Au2AcSi2 (I4/mmm, No. 139) (element: Au) was studied in PBEsol, harmonic, at constant volume, where its harmonic heat capacity at 298 K by PBEsol equals 117.5 J/(mol K).
Al3InAs4 (P-43m, No. 215) was studied in PET-OMAD-S (machine-learned potential), where its lowest optical phonon at the zone centre (negative if imaginary) equals 56.75 cm⁻¹, its mean linear thermal expansion coefficient at 300 K equals 4.257 10⁻⁶/K, its mean Grüneisen parameter at 300 K equals 0.521, its heat capacity at constant pressure at 300 K equals 181.36 J/(mol K) and its entropy at 298.15 K equals 249.28 J/(mol K).
Within PBEsol, Mg4Te3Se (Cm, No. 8) is found to have a mean linear thermal expansion coefficient at 300 K of 3.214 10⁻⁶/K, a mean Grüneisen parameter at 300 K of 0.300, a heat capacity at constant pressure at 300 K of 187.28 J/(mol K) and an entropy at 298.15 K of 303.20 J/(mol K).
BeLiGe (P4/nmm, No. 129) (element: Ge) was studied in r2SCAN, harmonic, where its ratio of the lowest phonon gap's upper edge to its lower (1 if there is no gap) by r2SCAN equals 1.38, its zero-point energy by r2SCAN equals 50.3 meV per atom, its vibrational entropy at 298 K by r2SCAN equals 72.0 J/(mol K), its mean frequency of Ge's vibrations by r2SCAN equals 140 cm⁻¹, its mean force constant of Ge by r2SCAN equals 114 N/m and its root-mean-square displacement of Ge along one axis at 0 K by r2SCAN equals 0.0466 Å.
AlGaN2 (R3m, No. 160) was studied in PET-OMAD-S (machine-learned potential), where its entropy at 298.15 K equals 53.60 J/(mol K).
Bi2Mg2Ca (P-3m1, No. 164) was studied in PET-OMAD-S (machine-learned potential), where its lowest optical phonon at the zone centre (negative if imaginary) equals 57.94 cm⁻¹, its mean linear thermal expansion coefficient at 300 K equals 18.40 10⁻⁶/K, its thermal expansion coefficient across the c axis at 300 K equals 14.06 10⁻⁶/K, its thermal expansion coefficient along the c axis at 300 K equals 27.08 10⁻⁶/K, its mean Grüneisen parameter at 300 K equals 1.459 and its heat capacity at constant pressure at 300 K equals 122.45 J/(mol K).
RhTcSb2 (P21/c, No. 14) (element: Sb) was studied in a learned potential, harmonic, on a structure that the potential relaxed and DFT didn't, where its ratio of the lowest phonon gap's upper edge to its lower (1 if there is no gap) by a learned potential equals 1, its zero-point energy by a learned potential equals 28.6 meV per atom, its vibrational entropy at 298 K by a learned potential equals 140.8 J/(mol K), its mean frequency of Sb's vibrations by a learned potential equals 150 cm⁻¹ and its root-mean-square displacement of Sb along one axis at 298 K by a learned potential equals 0.074 Å.
Experimentally, PbCl2 (Pnma) has a volume of 25.91 Å³/atom (diffraction) and a standard entropy of 136 J/(mol K) (298.15 K). PbCl2 (Fm-3m, No. 225) (temperature: 300) was studied in PET-OMAD, anharmonic (SCPH), at 300 K (on a structure that the potential relaxed and DFT didn't), where its volume at 300 K by SCPH in a learned potential equals 28.47 Å³ per atom and its vibrational entropy at 300 K by SCPH in a learned potential equals 135.3 J/(mol K).
Within r2SCAN, harmonic, Zr2ThB6 (P6/mmm, No. 191) is found to have a ratio of the lowest phonon gap's upper edge to its lower (1 if there is no gap) by r2SCAN of 1.33, a zero-point energy by r2SCAN of 83.5 meV per atom and a vibrational entropy at 298 K by r2SCAN of 126.9 J/(mol K).
Within PET-OMAD-S (machine-learned potential), Ti2TaC2N (P-3m1) is found to have a lowest optical phonon at the zone centre (negative if imaginary) of 158.7 cm⁻¹, a mean linear thermal expansion coefficient at 300 K of 6.072 10⁻⁶/K, a thermal expansion coefficient across the c axis at 300 K of 7.309 10⁻⁶/K, a thermal expansion coefficient along the c axis at 300 K of 3.598 10⁻⁶/K, a mean Grüneisen parameter at 300 K of 1.644 and a heat capacity at constant pressure at 300 K of 108.30 J/(mol K).
PdRh (P4/mmm) was studied in PET-OMAD-S (machine-learned potential), where its mean linear thermal expansion coefficient at 300 K equals 10.61 10⁻⁶/K, its mean Grüneisen parameter at 300 K equals 2.792, its heat capacity at constant pressure at 300 K equals 48.58 J/(mol K) and its entropy at 298.15 K equals 65.66 J/(mol K).
In experiments on Zr (P63/mmc), the linear thermal expansion coefficient is 5.78 10⁻⁶/K (hcp), the Grüneisen parameter is 0.92 (hexagonal), the heat capacity is 25.2 J/(mol K) (273 to 373 K) and the standard entropy is 38.99 J/(mol K) (298.15 K). α-Zr (P63/mmc) was studied in PBEsol, where its lowest optical phonon at the zone centre (negative if imaginary) equals 68.20 cm⁻¹, its mean linear thermal expansion coefficient at 300 K equals 5.410 10⁻⁶/K, its mean Grüneisen parameter at 300 K equals 0.869, its heat capacity at constant pressure at 300 K equals 25.00 J/(mol K) and its entropy at 298.15 K equals 40.93 J/(mol K).
AgYSe2 (P-3m1, No. 164) (element: Ag) was studied in PBEsol, harmonic, at constant volume, where its harmonic heat capacity at 298 K by PBEsol equals 96.8 J/(mol K).
When Pb (Fm-3m) is measured, the linear thermal expansion coefficient is 29 10⁻⁶/K (at STP), the Grüneisen parameter is 2.78 (at normal volume (V/V0 = 1)), the heat capacity is 26.9 J/(mol K) (face-centered cubic) and the standard entropy is 64.8 J/(mol K) (fcc, 298 K). Within PBEsol, face-centered cubic Pb is found to have a mean linear thermal expansion coefficient at 300 K of 22.62 10⁻⁶/K, a mean Grüneisen parameter at 300 K of 2.333, a heat capacity at constant pressure at 300 K of 26.35 J/(mol K) and an entropy at 298.15 K of 62.31 J/(mol K).
Experimentally, Ca3Sb2 (phase not stated) has a standard entropy of 157.4 J/(mol K) (298 K). Ca3Sb2 (P-3m1, No. 164) was studied in PBEsol, where its lowest optical phonon at the zone centre (negative if imaginary) equals 80.55 cm⁻¹, its mean linear thermal expansion coefficient at 300 K equals 19.17 10⁻⁶/K, its mean Grüneisen parameter at 300 K equals 1.563, its heat capacity at constant pressure at 300 K equals 123.55 J/(mol K) and its entropy at 298.15 K equals 199.55 J/(mol K).
Ba2CoMoO6 (Fm-3m) was studied in a learned potential, quasi-harmonic to first order, at constant pressure, on a structure that the potential relaxed and DFT didn't, where its heat capacity at constant pressure at 300 K by a learned potential equals 206 J/(mol K).
Sr3CaTe4 (Pm-3m) was studied in PBEsol, where its mean linear thermal expansion coefficient at 300 K equals 15.73 10⁻⁶/K, its mean Grüneisen parameter at 300 K equals 1.495, its heat capacity at constant pressure at 300 K equals 199.36 J/(mol K) and its entropy at 298.15 K equals 358.16 J/(mol K).
half-Heusler RuZrSb was studied in PBEsol, quasi-harmonic to first order, at constant pressure, where its heat capacity at constant pressure at 300 K by PBEsol equals 75.3 J/(mol K).
In the lab, BiSBr (Pnma) shows a standard entropy of 134 J/(mol K) (at 298 K, from decomposition pressures). Within PBEsol, harmonic, BiSBr (Pnma) is found to have a ratio of the lowest phonon gap's upper edge to its lower (1 if there is no gap) by PBEsol of 1.06, a zero-point energy by PBEsol of 23.6 meV per atom and a vibrational entropy at 298 K by PBEsol of 128.1 J/(mol K).
TiMoSn (Cmcm) (element: Sn) was studied in PBEsol, harmonic, at constant volume, where its harmonic heat capacity at 298 K by PBEsol equals 69.9 J/(mol K).
Within PET-OMAD-S (machine-learned potential), ZrBeSi (P63/mmc, No. 194) is found to have an entropy at 298.15 K of 55.44 J/(mol K).
RhCu3 (Pm-3m, No. 221) was studied in PBEsol, where its mean linear thermal expansion coefficient at 300 K equals 11.84 10⁻⁶/K, its mean Grüneisen parameter at 300 K equals 2.060, its heat capacity at constant pressure at 300 K equals 98.04 J/(mol K) and its entropy at 298.15 K equals 128.64 J/(mol K).
Experimentally, NbB2 (hexagonal, P6/mmm) has a heat capacity of 48 J/(mol K). Within PBEsol, quasi-harmonic to first order, at constant pressure, NbB2 (P63/mmc, No. 194) is found to have a heat capacity at constant pressure at 300 K by PBEsol of 54.6 J/(mol K).
In the lab, Li2Al2Si4O12 (spodumene, C2/c) shows a heat capacity of 76 cal/(mol K) (298 K). In the lab, AlLiSi2O6 (α spodumene, C2/c) shows a standard entropy of 30.9 cal/(mol K) (298 K). Within r2SCAN+D4, harmonic, AlLiSi2O6 (I-4, No. 82) is found to have a ratio of the lowest phonon gap's upper edge to its lower (1 if there is no gap) by r2SCAN of 1.09, a zero-point energy by r2SCAN of 97.4 meV per atom, a vibrational entropy at 298 K by r2SCAN of 134 J/(mol K) and a harmonic heat capacity at 298 K by r2SCAN of 154 J/(mol K).